At the r2SCAN level, Mg₅ZnSe₂Te₄ (P3m1, trigonal) shows a lowest q = 0 optical phonon frequency ν_opt (minus sign if imaginary) of 24.72 1/cm.
At the HSE06 level, Sr₂InZrS₅ (Cmc2₁, orthorhombic) shows a calculated energy gap of 0.56 eV.
At the r2SCAN+rVV10 level, a-Ti₀.₈Nb₀.₂O₂.₁ (remark: a learned potential made the glass) shows a Cahill minimum lattice thermal conductivity at 300 K of 1.1 W m⁻¹ K⁻¹, a high-temperature minimum thermal conductivity (Cahill model) of 1.3 W m⁻¹ K⁻¹, a v_L of 5.96 km/s and a v_T of 3.23 km/s.
At the r2SCAN level, La3Rh2Ga3 (P-62m) shows a volume-specific absorption cross-section σ_abs/V of a small sphere in H₂O (400–700 nm) of 20 μm²/μm³ and a volume-specific absorption cross-section σ_abs/V of a small sphere in H₂O (700–1350 nm) of 5.1 μm²/μm³.
At the r2SCAN with HSE06 band edges level, N substituting for O (N_O) in CaH₂P₂O₇ (C2/c, monoclinic) (site 4e at 0 0.53 0.25) shows a ZPL (e⁻ capture at q = 0) of 4.98 eV, a Franck–Condon shift for electron capture at charge 0 of 1.73 eV, a mean phonon energy of the q → q − 1 electron-capture transition with q = 0 of 106 meV, a S (Huang–Rhys, lower bound) for e⁻ capture at q = 0 of 16.3, a classical barrier for nonradiative electron capture in the 0 charge state of 1.52 eV and an emission peak energy for radiative electron capture in charge state 0 of 3.24 eV.
According to r2SCAN, ErRh₃Si₂ (P6/mmm, hexagonal) has an interband contribution to ε_2 at 3 eV of 8.3 and an interband contribution to ε_2 at 5 eV of 6.8.
According to LDA (VWN), Cd₄SSe₃ (Pmm2, orthorhombic) has a calculated min. direct gap of 0.352 eV.
According to r2SCAN, ZrMo₂ Laves phase has a volume per atom of 18.3 Å3/atom. In the lab, it shows a volume of 18.15 Å³/atom (diffraction).